Crystal & Symmetry & Case & Method & Average volume per atom [Å³/atom] & measured \\
\hline
HTeY & #187 & - & r²SCAN & 19.6 & - \\
KHC$_{5}$O$_{4}$S$_{2}$ & #14 & - & r²SCAN+rVV10 & 14.7 & - \\
cubic CV & - & - & r²SCAN & 8.9 & volume = 9.14 Å³/atom (diffraction) \\
AlPSi & #160 & - & r²SCAN & 20.5 & - \\
MgNi$_{2}$Te$_{3}$ & #182 & (0001) in-plane biaxial strain of +0.8% & r²SCAN & 21.0 & - \\
SrCu & R-3m & - & vdW-DF-C09 & 29.0 & - \\
CdCoFe$_{14}$ & #65 & (001) in-plane biaxial strain of -1.2% & r²SCAN & 12.0 & - \\
AgGaSe$_{3}$Zn & #8 & - & LDA & 23.1 & - \\
InN$_{5}$W$_{2}$ & #55 & - & r²SCAN & 15.1 & - \\
La3TlIn & Imm2 & - & mBEEF & 32.1 & - \\
F$_{3}$Lu & #164 & - & r²SCAN & 13.8 & - \\
NiAs-type BeTe & - & - & r²SCAN+rVV10 & 19.2 & - \\